{"formula": "InSnBi", "sg": "F-43m", "xc": "PBEsol+D3(BJ)", "volume per atom [A^3/atom]": 31}
{"formula": "YOs2SiC", "sg": "Cmcm", "xc": "r2SCAN", "volume per atom [A^3/atom]": 15}
{"formula": "CoRu6Cu5", "sg": "Immm", "xc": "PBEsol", "volume per atom [A^3/atom]": 12}
{"formula": "GeSbAs2", "sg": "Cm", "xc": "PET-OMAD-S (machine-learned potential)", "volume per atom [A^3/atom]": 22}
{"formula": "c-trizirconium tetranitride", "xc": "PBEsol", "volume per atom [A^3/atom]": 11, "observed": "volume = 10.94 Å³/atom (diffraction)"}
{"formula": "MnPd3Al2", "sg": "P4/mmm", "xc": "r2SCAN", "volume per atom [A^3/atom]": 14}
{"formula": "RbBiGeS4", "sg": "P21/c", "xc": "revTPSS", "volume per atom [A^3/atom]": 28, "observed": "volume = 27.41 Å³/atom (153 K, diffraction)"}
{"formula": "MnNi5", "sg": "P-62m", "xc": "r2SCAN", "volume per atom [A^3/atom]": 11}
{"formula": "Li3SbTe4", "sg": "I-42m", "xc": "r2SCAN+D3(BJ)-ATM", "volume per atom [A^3/atom]": 32}
{"formula": "Cu4MnNiGe2S8", "sg": "Amm2", "xc": "PBEsol", "volume per atom [A^3/atom]": 18}
{"formula": "Ca2MgH6", "sg": "P-3m1", "xc": "r2SCAN", "volume per atom [A^3/atom]": 10}
{"formula": "La6As5P", "sg": "C2/m", "xc": "r2SCAN+rVV10", "volume per atom [A^3/atom]": 29}
{"formula": "CaPdZn6", "sg": "P4/mmm", "xc": "r2SCAN", "volume per atom [A^3/atom]": 18}
{"formula": "Mg3Be2CdTe6", "sg": "Cm", "xc": "optPBE-vdW", "volume per atom [A^3/atom]": 31}
{"formula": "Ba2SeTe", "sg": "Pmmn", "xc": "SevenNet-0 (machine-learned potential)", "volume per atom [A^3/atom]": 40}
{"formula": "LiHCO3", "sg": "P-1", "xc": "r2SCAN+rVV10", "volume per atom [A^3/atom]": 9}
{"formula": "Y2VO4(AsO4)", "sg": "I-4m2", "xc": "r2SCAN", "volume per atom [A^3/atom]": 13}
{"formula": "Cs2MgH4", "sg": "I4/mmm", "case": "+1.6% uniaxial strain along [100]", "xc": "HSE06", "volume per atom [A^3/atom]": 20, "observed": "unstrained Cs2MgH4 (Pnma): volume = 23.59 Å³/atom (diffraction)"}
{"formula": "MnTa2Si4N9", "sg": "P3m1", "xc": "r2SCAN", "volume per atom [A^3/atom]": 11}
{"formula": "RbInAs2O7", "sg": "P-1", "xc": "r2SCAN", "volume per atom [A^3/atom]": 16}
{"formula": "LiAgGa2S4", "sg": "I-4", "xc": "PBEsol", "volume per atom [A^3/atom]": 20}
{"formula": "Cu3Se2", "sg": "P-421m", "xc": "r2SCAN", "volume per atom [A^3/atom]": 17, "observed": "volume = 17.54 Å³/atom (diffraction)"}
{"formula": "TaCoNiAl5", "sg": "Pmm2", "xc": "HSE06", "volume per atom [A^3/atom]": 14}
{"formula": "Sc4RhAu2Ga", "sg": "R-3m", "xc": "r2SCAN", "volume per atom [A^3/atom]": 19}